Calculated properties

MnRu₂Sb (Fm3̄m, #225)
functional: r²SCAN-L
density of states within about 0.2 eV of the Fermi energy: 0.675 states/eV per atom
average Fermi velocity: 2.838 10⁵ m/s
DOS spin polarization near EF: 92.08 %
largest local magnetic moment (spin contribution): 3.619 Bohr magnetons
measured: ordered moment = 4.4 μB (for Mn, neutron diffraction)

GeIrMo (Imma, #74)
functional: WC
density of states within about 0.2 eV of the Fermi energy: 0.585 states/eV per atom

Ti4Mo (I4/m)
functional: r2SCAN
density of states within about 0.2 eV of the Fermi energy: 1.491 states/eV per atom

Au2ClF3 (C2)
functional: LDA+SOC
density of states within about 0.2 eV of the Fermi energy: 0.294 states/eV per atom

AsDy₂O₂ (I4/mmm, #139)
functional: HSE06
density of states within about 0.2 eV of the Fermi energy: 0.142 states/eV per atom
DOS spin polarization near EF: -4.65 %
largest local magnetic moment (spin contribution): 4.919 Bohr magnetons

Nb₂Ru (I4/mcm, #140)
functional: LDA
density of states within about 0.2 eV of the Fermi energy: 1.054 states/eV per atom

Co4Ni3 (Immm), (110) surface, 6.0 Å film
functional: PBEsol
density of states within about 0.2 eV of the Fermi energy: 1.123 states/eV per atom
DOS spin polarization near EF: -73.02 %
largest local magnetic moment (spin contribution): 1.784 Bohr magnetons

δ-Al₃Ni₂, uniaxially strained by -3% along [112̄0]
functional: mBEEF
density of states within about 0.2 eV of the Fermi energy: 0.252 states/eV per atom
elastic strain energy: 8.382 meV per atom
uniaxial normal stress (compression negative): -6.649 GPa

BaYPt2P2 (P-3m1), (11-20) surface, 4.1 Å film
functional: r2SCAN
remark: doubtful
density of states within about 0.2 eV of the Fermi energy: 0.397 states/eV per atom

MgLa2Y (P4mm), -0.8% biaxial strain in the (001) plane
functional: r2SCAN
density of states within about 0.2 eV of the Fermi energy: 1.248 states/eV per atom
average Fermi velocity: 2.922 10⁵ m/s
elastic strain energy: 0.375 meV per atom
mean biaxial stress (tension positive): -0.193 GPa

MoNb₄ (I4/m, #87)
functional: mBEEF
density of states within about 0.2 eV of the Fermi energy: 1.141 states/eV per atom

C₄TaZr₄ (I4/m, #87)
functional: AM05
density of states within about 0.2 eV of the Fermi energy: 0.475 states/eV per atom